Cu2SrO2 (I4_1/amd, no. 141), -0.8% uniaxial strain along [110] | HSE06 | calculated smallest valence-to-conduction band gap at the same k-point: 3.140 eV; vs measured: unstrained Cu2SrO2 (I41/amd): band gap 3.3 eV
Al4InSb2As3 (I-4m2, no. 119) | PBEsol | calculated smallest valence-to-conduction band gap at the same k-point: 0.642 eV
Cu2BeSiTe4 (I-4, no. 82) | r²SCAN50+SOC | calculated smallest valence-to-conduction band gap at the same k-point: 3.992 eV
TiLi2I6 (R-3, no. 148), on the lattice of Li2HfI6 | LDA | calculated smallest valence-to-conduction band gap at the same k-point: 0.875 eV
InGa2Sb3 (Imm2) | HSE06 | calculated smallest valence-to-conduction band gap at the same k-point: 0.534 eV
SnGe3Si2N8 (R3m, no. 160) | MS2 | calculated smallest valence-to-conduction band gap at the same k-point: 2.407 eV
AuCaF5 (P-1, no. 2) | PBEsol | calculated smallest valence-to-conduction band gap at the same k-point: 2.563 eV
ZrSnBr6 (C2/m, no. 12) | rev-vdW-DF2 | calculated smallest valence-to-conduction band gap at the same k-point: 1.881 eV
Cs2H2Te (C2/c), -1% biaxial strain in the (010) plane | r²SCAN+rVV10 | calculated smallest valence-to-conduction band gap at the same k-point: 3.213 eV
Bi5SbSe3Te6 (Cm, no. 8) | rev-vdW-DF2 | calculated smallest valence-to-conduction band gap at the same k-point: 0.263 eV
HfAg2LiNaS4 (P-42m, no. 111), +2% biaxial strain in the (001) plane, other dimensions held | LDA | calculated smallest valence-to-conduction band gap at the same k-point: 2.240 eV
GaInPt4Hf4Sb2 (I-4, no. 82) | r2SCAN | calculated smallest valence-to-conduction band gap at the same k-point: 1.057 eV